## BeAs$_2$ in C2/c, no. 15
HSE06 + spin-orbit coupling results
undoped conductivity over relaxation time (600 K): 0.00080 ×10¹⁸ per Ω m s
undoped conductivity over relaxation time (900 K): 0.032 ×10¹⁸ per Ω m s

## ZrIr$_4$Zn$_2$Ge in P4/mmm, no. 123
DFT (r2SCAN) results
states at the Fermi level per eV per atom of its element (Zr 4d): 0.16
states at the Fermi level per eV per atom of its element (Ir 5d): 0.24
states at the Fermi level per eV per atom of its element (Zn 3d): 0.009
states at the Fermi level per eV per atom of its element (Ge 4s): 0.088
states at the Fermi level per eV per atom of its element (Ge 4p): 0.076

## Mo$_3$Re$_5$ in P4/mmm, no. 123
PET-OMat-S (machine-learned potential) results
shear modulus (Hill average): 95.04 GPa
Young's modulus (Hill average): 258.0 GPa
elastic constant C11: 399.0 GPa
elastic constant C12: 250.2 GPa
elastic constant C13: 253.5 GPa
elastic constant C33: 404.0 GPa

## Sn2TeSe6 in C2/m
rev-vdW-DF2 results
formation energy: -0.2 eV/atom

## HgCdIn2I4 in C2/m
hybrid DFT (HSE06) results
computed least direct gap: 1.86 eV
computed band gap with spin-orbit coupling: 1.13 eV
computed least direct gap with spin-orbit coupling: 1.82 eV

## Co4Si in I4/m
DFT (r2SCAN) results
remark: metallic, and in good metals electrons carry most of the heat
bulk over shear modulus: 3.09
longitudinal sound speed: 5.64 km/s
transverse sound speed: 2.68 km/s
mean sound speed: 3.01 km/s
Debye temperature: 406 K
minimum lattice thermal conductivity: 1.3 W/(m K)

## LiGaBr$_4$ in P2$_1$/c, no. 14
r2SCAN+rVV10 results
density: 3.93 g/cm³
energy above competing phases: -36 meV/atom
cohesive energy: 2.99 eV/atom

## monoclinic HfO$_2$, hafnium vacancy complexed with a silicon substitutional on hafnium
PBE0 results
remark: Si_Hf–v_Hf(-4) may not be converged; Si_Hf–v_Hf can rearrange into a lower defect; v_Hf(-4) may not be converged
binding energy (positive if they attract) (Si_Hf(0) + v_Hf(-4) → Si_Hf–v_Hf(-4)): 2.35 eV

## Cr$_2$B$_3$ in Cmcm, no. 63
DFT (r2SCAN) results
magnetic moment: 0.0 μB/atom

## HfTi3N4 in Pm-3m, at 600 K
DFT (r2SCAN) results
frequency below which heat is carried (50%): 103 cm-1
frequency below which heat is carried (90%): 194 cm-1

## rock-salt CaTe in Fm$\bar{3}$m, no. 225
DFT (r2SCAN) results
volume: 33 Å³/atom
experiment: volume 31.93 Å³/atom (diffraction)

## Fe$_2$Rh in Cmmm, no. 65
DFT (r2SCAN) results
states at the Fermi level per eV per atom of its element (Fe 3d): 0.20
states at the Fermi level per eV per atom of its element (Rh 4d): 0.11